First-principles data

Task: estimate the r2SCAN result for Bi1 La1 Rh1 (P$\bar{6}$2m, No. 189).
Answer: cell volume per atom 24.4 Å3/atom

Q: What does r2SCAN give for CaMo2B6 (Immm)?
A: The cell volume per atom is 10.4 Å3/atom.

Q: What does r2SCAN give for Hg4S3Se (P-4m2)?
A: The cell volume per atom is 27.1 Å3/atom.

Q: What does r2SCAN give for Cm$_2$SCl$_4$ (C2/c, No. 15)?
A: The cell volume per atom is 24.6 Å3/atom.

Q: What does r2SCAN give for Ca1 Ga1 N3 Si1 (Pmc2$_1$, No. 26)?
A: The cell volume per atom is 12.1 Å3/atom.

Q: What does r2SCAN give for Ag2 F8 Pd1 Ru1 (P$\bar{1}$, No. 2)?
A: The cell volume per atom is 14.5 Å3/atom.

Task: estimate the r²SCAN+U result for Co1 Ga1 Nb1 O6 (P2$_1$/c, No. 14).
Answer: cell volume per atom 10.1 Å3/atom

Q: What does r²SCAN+rVV10 give for Cs3 Na1 Te6 Th2 (C2/m, No. 12)?
A: The cell volume per atom is 41.8 Å3/atom.

Q: What does r2SCAN give for Ba1 Sr1 Te2 (R3m, No. 160)?
A: The cell volume per atom is 40.9 Å3/atom.

Q: What does r2SCAN give for VCoNi2 (P4/mmm)?
A: The cell volume per atom is 10.9 Å3/atom.

Q: What does r²SCAN+D3(BJ) give for O4 Os1 (I$\bar{4}$2m, No. 121) (at 8 GPa)?
A: The cell volume per atom is 12.2 Å3/atom.
In experiments on O4 Os1 (C2) at ambient pressure, the volume is 16.43 Å³/atom (diffraction).

Task: estimate the r2SCAN result for Sc6In5Sn (Immm).
Answer: cell volume per atom 22.3 Å3/atom